TiTa2S6 (C2/m) / r2SCAN+rVV10 / energy above hull 15 meV/atom / cohesive energy 5.75 eV/atom / states at Fermi level 0.41 per eV per atom / unenhanced Sommerfeld coefficient 8.73 mJ/(mol K²) / density 5.59 g/cm³ / formation energy with spin-orbit coupling -1.297 eV/atom
Pd7ZnP2Te2 (I4/mmm) / r2SCAN / energy above hull 79 meV/atom / cohesive energy 3.87 eV/atom / states at Fermi level 0.39 per eV per atom / unenhanced Sommerfeld coefficient 11.0 mJ/(mol K²) / density 8.64 g/cm³ / formation energy with spin-orbit coupling -0.415 eV/atom
In2Pd9Y (No. 123) / r2SCAN / energy above hull 20 meV/atom / cohesive energy 4.43 eV/atom / states at Fermi level 0.66 per eV per atom / unenhanced Sommerfeld coefficient 18.8 mJ/(mol K²) / density 10.77 g/cm³
AlCuLa (No. 12) / r2SCAN / energy above hull 17 meV/atom / cohesive energy 4.17 eV/atom / states at Fermi level 0.67 per eV per atom / unenhanced Sommerfeld coefficient 4.74 mJ/(mol K²) / density 5.78 g/cm³
Cu2PtPd9 (No. 123) / r2SCAN / energy above hull 13 meV/atom / cohesive energy 4.24 eV/atom / states at Fermi level 1.33 per eV per atom / unenhanced Sommerfeld coefficient 37.4 mJ/(mol K²) / density 12.27 g/cm³ / formation energy with spin-orbit coupling -0.043 eV/atom
Pd2LaGe2 (No. 139) / r2SCAN / energy above hull 0.0 meV/atom / cohesive energy 4.86 eV/atom / states at Fermi level 0.52 per eV per atom / unenhanced Sommerfeld coefficient 6.10 mJ/(mol K²) / density 8.48 g/cm³; vs observed: Sommerfeld coefficient = 8.25 mJ/(mol K²) (below 5 K, by relaxation calorimetry, on a polycrystal)
Ag7Pd5Sr (No. 44) / r2SCAN / energy above hull 23 meV/atom / cohesive energy 3.45 eV/atom / states at Fermi level 0.32 per eV per atom / unenhanced Sommerfeld coefficient 10.0 mJ/(mol K²) / density 9.71 g/cm³
Sn2Co3Zr2 (No. 160) / r2SCAN / energy above hull 16 meV/atom / cohesive energy 4.99 eV/atom / states at Fermi level 0.62 per eV per atom / unenhanced Sommerfeld coefficient 10.29 mJ/(mol K²) / density 8.37 g/cm³ / formation energy with spin-orbit coupling -0.408 eV/atom
SrK2Rb3Br6 (No. 12) / r2SCAN+rVV10 / energy above hull 67 meV/atom / cohesive energy 3.16 eV/atom / states at Fermi level 0.21 per eV per atom / unenhanced Sommerfeld coefficient 5.9 mJ/(mol K²) / density 3.20 g/cm³
Cr5Sb4 (No. 87) / r2SCAN / energy above hull 124 meV/atom / cohesive energy 3.08 eV/atom / states at Fermi level 0.50 per eV per atom / unenhanced Sommerfeld coefficient 10.62 mJ/(mol K²) / density 6.61 g/cm³ / formation energy with spin-orbit coupling -0.008 eV/atom
MnMoHf (No. 74) / r2SCAN / energy above hull 44 meV/atom / cohesive energy 5.21 eV/atom / states at Fermi level 0.61 per eV per atom / unenhanced Sommerfeld coefficient 4.29 mJ/(mol K²) / density 11.06 g/cm³ / formation energy with spin-orbit coupling -0.138 eV/atom
rock-salt SnSe (Fm-3m) / r2SCAN+rVV10 / energy above hull 40 meV/atom / cohesive energy 3.52 eV/atom / states at Fermi level 0.013 per eV per atom / unenhanced Sommerfeld coefficient 0.06 mJ/(mol K²) / density 6.13 g/cm³ / formation energy with spin-orbit coupling -0.428 eV/atom; vs observed: SnSe (Pnma): cohesive energy = 619 kJ/mol (heats of formation), density = 6.18 g/cm³ (theoretical (fully dense) density), formation enthalpy = -88.6 kJ/mol, or -0.459 eV/atom